We ran r2SCAN+rVV10 on GeSbTe3 (space group R-3) and found that its energy separation ΔE to the next valence band is 0.92 eV.
When KSrRhH6 (space group F-43m) (+1% (110) biaxial strain) is calculated with r2SCAN+D3(BJ)-ATM, the wavenumber of the lowest-lying optical phonon at the Brillouin zone centre (negative if imaginary) is 119.8 1/cm, the ε_∞ (isotropic average) is 3.402 and the long-wavelength refractive index n_∞ averaged over polarisation directions is 1.845.
When HfOS (space group P4/nmm) is calculated with r2SCAN, the energy above the convex hull is 56 meV per atom, the cohesive energy is 6.80 eV/atom, the density is 9.30 g cm⁻³ and the spin-orbit-corrected formation energy per atom is -2.744 eV/atom.
When La on Hf's site next to a vacancy of O in HfSiO4 (space group I41/amd) is calculated with HSE06, the metastable donor level (+/0) above E_v is 3.92 eV, the metastable donor level (+/0) below E_c is 3.32 eV, the metastable acceptor level (0/-) above E_v is 3.46 eV and the metastable acceptor level (0/-) below E_c is 3.78 eV.
When a neutral Se vacancy (site 5 of 5) in CdZn5SSe5 (space group P3m1) (36-atom cell) is calculated with r2SCAN, the average displacement of first-nearest-neighbor atoms away from the defect site is -0.287 Å and the maximum change in position of a host atom is 0.909 Å.
When CuTaS3 (space group Pnma) (calculated at 300 K) is calculated with r2SCAN, the lattice thermal conductivity along the a axis is 3.8 W m-1 K-1, the κ_L,b is 15 W m-1 K-1 and the κ_L along c is 4.0 W m-1 K-1.
We ran r2SCAN on Pd3AuO6 (space group Cmmm) and found that its wavelength of the reflectance dip is 480 nm and its minimum reflectance of the dip is 41 %.
We ran r2SCAN on ZrVCo4 (space group F-43m) and found that its unscreened plasma energy of the conduction electrons is 2.99 eV, its lowest plasmon energy is 9.62 eV, its −Re(ε)/Im(ε) at a wavelength of 633 nm is 0.18, its solar-weighted absorptance of an optically thick sample is 36 %, its visible transmittance T_vis at a film thickness of 10 nm is 18 % and its average imaginary part of the interband relative permittivity (800–2500 nm) is 61.
When amorphous SiO2-Ta2O5 (molar ratio 81:19) is calculated with a learned potential, the density is 3.738 g cm⁻³, the atomic number density ρ_0 is 63.774 atoms/nm³ and the average cation CN is 4.370.
We ran r2SCAN on Fe8Co16Sn7Si (space group Fm-3m) and found that its K_0 is 186 GPa.
We ran r2SCAN on Pd6In5Ga (space group Cmmm) and found that its elastic modulus c11 is 189 GPa, its elastic modulus c12 is 92.3 GPa, its elastic modulus c13 is 124 GPa, its elastic modulus c22 is 176 GPa, its elastic modulus c23 is 115 GPa and its elastic modulus c33 is 148 GPa.
When In2GaPAs2 (space group Pm) is calculated with r2SCAN, the computed minimum vertical band gap is 0.247 eV.
We ran r2SCAN on the (101) surface plane of SrTa2O6 (space group Pnma) and found that its surface energy σ is 1.09 J/m2.
When Mo2Ge3 (space group C2/m) is calculated with N12, the average DOS within approximately ±0.2 eV of the Fermi level is 0.488 states/eV per atom.
When AlPdGa (space group P-6m2) is calculated with PET-OMat-S (machine-learned potential), the ΔH_f is -0.34 eV/atom.
We ran r2SCAN on Rb2NaPuO4 (space group P2/m) and found that its abs(m_spin) on Pu (SOC) is 2.51 μB.
We ran r2SCAN on Cu2InS3 (space group Fdd2) and found that its intraband plasma frequency is 2.28 eV, its rms band velocity at the Fermi level is 2.96 ×10⁵ m/s, its ρλ is 29.9 ×10⁻¹⁶ Ω m², its minimum plasma frequency is 1.98 eV, its Drude plasma energy (maximum over directions) is 2.48 eV and its figure of merit ρλ along the optimal transport axis is 24.6 ×10⁻¹⁶ Ω m².
When Ba2SrTeO6 (space group R-3) (calculated at 300 K) is calculated with r2SCAN, the third- to second-order force ratio F_3/F_2 in percent at classical thermal displacements is 14, the 4ph percentage of the scattering rate of heat-carrying modes is 34 and the percentage contribution of tunneling to thermal conductivity is 34.
We ran r2SCAN+rVV10 on a nanosheet of TiCr3Te8 (space group R-3m) (layer number N = 1) and found that its cleavage energy is 0.32 J/m2.
When Ba5P4 (space group Pnma) is calculated with r2SCAN+rVV10 (remark: without LO-TO splitting), the top zone-centre optical mode is 368 1/cm.
When a tin-on-bismuth substitution in BiSb7Te12 (space group C2/m) (optimal growth conditions for forming the defect) is calculated with r2SCAN+rVV10 with HSE06 band edges, the defect formation energy at the valence band maximum (q = 0) is 0.01 eV and the defect formation energy at the valence band maximum (q = -1) is 0.01 eV.
We ran r2SCAN on BaPdAu11 (space group C2/m) and found that its N(E_F) with SOC is 0.29 per eV per atom.
When YPd4Au2 (space group I4/mmm) is calculated with r2SCAN, the ΔH_f is -0.50 eV/atom.
We ran r2SCAN on UMoO6 (space group P21/c) and found that its energy above the convex hull is 0.0 meV per atom, its cohesive energy is 6.20 eV/atom, its density is 5.37 g cm⁻³ and its spin-orbit-corrected formation energy per atom is -2.696 eV/atom. In the lab, it shows a formation enthalpy of -1972 kJ/mol (at 298 K, by scanning calorimetry of its decomposition).
We ran r2SCAN on NdNiP (space group P63/mmc) and found that its average volume per atom is 18.3 A^3/atom.
When MgMn5O9F (space group P1) is calculated with r2SCAN+U, the CBM effective mass is 2.30 m_e.
When 4H-SnS2 (space group P63mc) (+1.8% shear strain between [0001] and [1-100]) is calculated with HSE06+D3, the wavenumber of the lowest-lying optical phonon at the Brillouin zone centre (negative if imaginary) is 21.23 1/cm.
When Mg6Rh5Cu (space group Immm) is calculated with r2SCAN, the rigidity modulus is 59.5 GPa, the elastic modulus is 153 GPa, the lateral contraction ratio ν is 0.29, the density is 6.79 g cm⁻³, the bulk modulus (K) is 119 GPa and the universal anisotropy factor A_U is 0.52.
When CsLaSSe (space group R3m) is calculated with PBEsol, the CBM effective mass is 0.55 m_e.
When a scandium-on-magnesium substitution in NiAs-type MgTe (space group P63/mmc) (optimal growth conditions for forming the defect) is calculated with r2SCAN+rVV10 with HSE06 band edges, the defect formation energy E^f for a mid-gap Fermi level is -0.59 eV.
When C12H10Dy2O16 (space group P-1) is calculated with r2SCAN+rVV10, the average volume per atom is 9.8 A^3/atom. Experiment gives it a volume of 10.23 Å³/atom (293 K, diffraction).
We ran r2SCAN with HSE06 band edges on the Ir3Sn/a-ZrO2 interface (remark: a learned potential made the glass; doubtful) and found that its Φ_Bp is 3.416 eV.